At the DFT-HSE06 level, Al$_3$CoHfNi$_2$Zr$_2$ (space group Amm2) ((001)-plane biaxial strain: +2%) shows a theoretical band gap of 0.00 eV. According to BEEF-vdW, InGa2Al3Sb6 (space group P3m1) (at 4 GPa) (remark: doubtful: the gap is so narrow that the bands may be crossed or inverted) has a theoretical band gap of 0.14 eV. According to DFT-HSE06, AuRbSe$_3$U (space group Cmcm) has a theoretical band gap of 1.91 eV. According to DFT-r2SCAN, Ge$_2$Sn$_3$ (space group Cm) (sheared by +2.4% between the [100] and [010] axes) has a theoretical band gap of 0.00 eV. According to AM05, the (100) surface of MgHg4Se5 (space group I-4m2) (6.5 Å film) has a theoretical band gap of 1.06 eV. At the DFT-r2SCAN level, AuPd$_4$W (space group Pmmm) shows a theoretical band gap of 0.00 eV. According to TM, 2H-TaSe2 (space group P63/mmc) (+1.6% uniaxial strain along [1-100], other dimensions held) has a theoretical band gap of 0.00 eV. In the lab, unstrained TaSe2 (P63/mmc) shows a band gap of 0 eV (a metal, no gap). At the DFT-r2SCAN level, Mg3Ca (space group I4/mmm) shows a theoretical band gap of 0.00 eV. At the DFT-r2SCAN level, Hf2CuAl3 (space group P63/mmc) shows a theoretical band gap of 0.00 eV. At the DFT-HSE06 level, BiEu$_4$I$_5$ (space group C2/m) shows a theoretical band gap of 1.49 eV. According to DFT-HSE06, BaCo2Ge (space group P63/mmc) has a theoretical band gap of 0.00 eV. At the TM level, NbRu (space group Pmmn) shows a theoretical band gap of 0.00 eV.